Computed values

Calculations on lanthanum yttrium silicide (La$_3$YSi$_8$) [No. 115] with DFT (r2SCAN) yield a shear modulus of elasticity of 38 GPa and an E of 98 GPa.
With SCAN+rVV10, we obtain for cinnabar CdTe [P3121] a volume per atom of 30.6 Å³/atom. As measured, CdTe (F-43m) has a volume of 34.01 Å³/atom (diffraction).
Calculations on scandium chromium aluminum carbide (Sc$_2$CrAlC) [No. 123] with DFT (r2SCAN) yield a Sc 3d projected DOS at the Fermi level (states/eV per Sc atom) of 0.25, a Cr 3d projected DOS at the Fermi level (states/eV per Cr atom) of 0.51, an Al 3p projected DOS at the Fermi level (states/eV per Al atom) of 0.13 and a C 2p projected DOS at the Fermi level (states/eV per C atom) of 0.14.
With DFT (r2SCAN), we obtain for Ca$_2$CuAg intermetallic [No. 11] a Cu 3d orbital occupancy per atom of 9.9, a barycentre of the filled part of the Cu 3d band referenced to the Fermi energy of -2.83 eV, an Ag 4d orbital occupancy per atom of 9.9 and a barycentre of the filled part of the Ag 4d band referenced to the Fermi energy of -5.32 eV.
Calculations on TaVAl$_2$ intermetallic [No. 123] with DFT-PBEsol (remark: without LO-TO splitting) yield an ω$_{max}$(Γ) of 325 cm-1.
With DFT (r2SCAN), we obtain for calcium bismuth gallium oxide (Ca$_2$BiGaO$_6$) [No. 14] (at 600 kelvin) a Λ$_{median}$ of heat-carrying phonons of 11 nm, a median speed of heat-carrying phonons of 3.2 km s⁻¹ and a median τ of heat-carrying phonons of 2.9 ps.
With DFT (r2SCAN), we obtain for calcium nickel gallium silicide (CaNiGaSi) [No. 160] a mean Bader charge on calcium atoms of 1.38 e, a mean Bader charge on nickel atoms of -0.80 e, a mean Bader charge on gallium atoms of -0.25 e and a mean Bader charge on silicon atoms of -0.33 e.
Calculations on CaPO3F·2H2O [P-1] with r2SCAN and r2SCAN+rVV10 yield an ε$_∞$ of 2.36, a vibrational part of the static dielectric constant of 3.31, a refractive index n of 1.54, a refractive index anisotropy (Δn) of 0.044, a normal-incidence reflectance below the band gap of 0.045 and a clamped-ion polarisability of 8.84 Å³ per formula unit.
With r2SCAN + SOC, we obtain for manganese niobium oxide (MnNb$_2$O$_6$) [No. 12] a magnetocrystalline anisotropy energy per unit volume of 0.024 MJ/m³ and a magneto-crystalline anisotropy energy E$_{MCA}$ of 0.017 meV per magnetic atom.
Calculations on vanadium ruthenium silicide (V$_6$RuSi) [No. 200] with DFT (r2SCAN) yield an elastic constant C$_{11}$ of 382 GPa, an elastic constant C$_{12}$ of 143 GPa and an elastic constant C$_{44}$ of 88.6 GPa.
With DFT (r2SCAN), we obtain for Ba3Pt7Al2 [R-3m] a shear modulus of elasticity of 43.5 GPa, an E of 115 GPa, a Poisson coefficient of 0.32, a D$_{calc}$ of 12.4 g/cm3, a bulk modulus (K) of 110 GPa and an elastic anisotropy index Aᵁ of 0.18.
With r2SCAN + SOC, we obtain for electron transport in ordered W$_{0.25}$Mo$_{0.75}$Se$_2$ [No. 187] (remark: The undoped crystal's own electrons and holes change the coefficient by 10 μV/K or more up to 10¹⁸ per cm³ at 900 K, and the second set's often at heavier doping and lower temperature too. Those values hang on the gap, and on giving electrons and holes the same relaxation time. r2SCAN usually makes a gap too narrow) a Seebeck coefficient S at T = 900 K and doping concentration 1e+18 cm⁻³ of -494 μV/K, a Seebeck coefficient S at T = 900 K and doping concentration 1e+19 cm⁻³ of -545 μV/K, a Seebeck coefficient S at T = 900 K and doping concentration 1e+20 cm⁻³ of -353 μV/K and a Seebeck coefficient S at T = 900 K and doping concentration 1e+21 cm⁻³ of -170 μV/K.
With hybrid DFT (HSE06), we obtain for H-phase CSTi$_2$ an incompressibility of 199 GPa. Measurements on it find a bulk modulus of 145 GPa (sound velocities).
With DFT (r2SCAN), we obtain for ordered Mg$_{0.75}$Zn$_{0.25}$O [No. 8] a computed lowest direct bandgap of 3.21 eV.
Calculations on thallium yttrium molybdenum oxide (TlYMo$_2$O$_8$) [No. 164] with DFT (r2SCAN) (remark: has imaginary modes) yield a frequency of the most unstable phonon mode of -18 cm-1 and a frequency of the highest phonon mode of 971 cm-1.
With DFT (r2SCAN), we obtain for Na$_6$O$_6$RbSb [No. 166] a hull distance of 49 meV/atom, a cohesion energy of 3.48 eV/atom, a D$_{calc}$ of 3.76 g/cm3 and a ΔH$_f$ (incl. SOC) of -1.558 eV/atom.